Within r2SCAN, Sc2Hf3Ti7N12 (P-3m1) is found to have a volume of 10.3 Å^3/atom. PdIr$_2$Hf (P4/mmm, #123) was studied in r2SCAN, where its volume equals 15.4 Å^3/atom. Within PET-MAD-S 1.6 (machine-learned potential), AlRu$_2$W (Fm$\bar{3}$m, #225) is found to have a volume of 14.2 Å^3/atom. Within vdW-DF3-opt2, ilmenite-type SnMgO$_3$ (R$\bar{3}$, #148) is found to have a volume of 11.4 Å^3/atom. Within r2SCAN, G-phase Ni$_{16}$Zr$_6$Si$_7$ is found to have a volume of 12.7 Å^3/atom. Within r2SCAN, Zr$_3$Ge$_2$ (P4/mbm, #127) is found to have a volume of 19.5 Å^3/atom. BeNaRbF$_4$ (P3m1, #156) was studied in r2SCAN, where its volume equals 14.1 Å^3/atom. TiCoNaO$_4$ (P$\bar{6}$, #174) was studied in r2SCAN, where its volume equals 9.7 Å^3/atom. Measurements on ZnO (P63mc) at ambient pressure find a volume of 11.90 Å³/atom (293 K, diffraction). Within PBE, wurtzite ZnO (P63mc) (at 8 GPa) is found to have a volume of 11.7 Å^3/atom. Within r²SCAN+rVV10, Eu2PO3N (P-1) is found to have a volume of 13.7 Å^3/atom. Within PBEsol, Cd2BeSe3 (I-4m2) is found to have a volume of 24.0 Å^3/atom. Rb2NiCoCl6 (P4/mmm) was studied in r²SCAN+U+rVV10, where its volume equals 23.0 Å^3/atom. Within r2SCAN, KBaCd3As3 (P4/nmm) is found to have a volume of 26.9 Å^3/atom. PbPtI6 (C2/c) was studied in r²SCAN+rVV10, where its volume equals 37.6 Å^3/atom. Within r2SCAN, delafossite AgRhO2 (R-3m) is found to have a volume of 12.8 Å^3/atom. AuKCs (C2/m, #12) was studied in r2SCAN, where its volume equals 53.8 Å^3/atom. Re$_{12}$HgSr$_6$O$_{48}$ (P222, #16) was studied in r2SCAN, where its volume equals 19.8 Å^3/atom. Within PBE, RuLu$_2$C$_2$ (Pnma, #62) is found to have a volume of 15.1 Å^3/atom. When SnPtCe (Pna21) is measured, the volume is 23.07 Å³/atom (diffraction). SnPtCe (P6$_3$mc, #186) was studied in r2SCAN, where its volume equals 23.8 Å^3/atom. Within PBEsol, ordered CuI$_{0.5}$Br$_{0.5}$ (P$\bar{4}$m2, #115) is found to have a volume of 24.0 Å^3/atom. In the lab, NaInS2 (R-3m) shows a volume of 20.76 Å³/atom (diffraction). Within r²SCAN+rVV10, NaInS2 (I41/amd) is found to have a volume of 20.6 Å^3/atom. Within Stillinger-Weber (force field), Zn2SSe (P3m1) (+0.8% biaxial strain in the (0001) plane) is found to have a volume of 21.6 Å^3/atom. Ba2MgCdTe4 (Pmc21) was studied in r2SCAN, where its volume equals 37.4 Å^3/atom. Within r²SCAN+rVV10, InKCl (P4/nmm, #129) is found to have a volume of 31.3 Å^3/atom.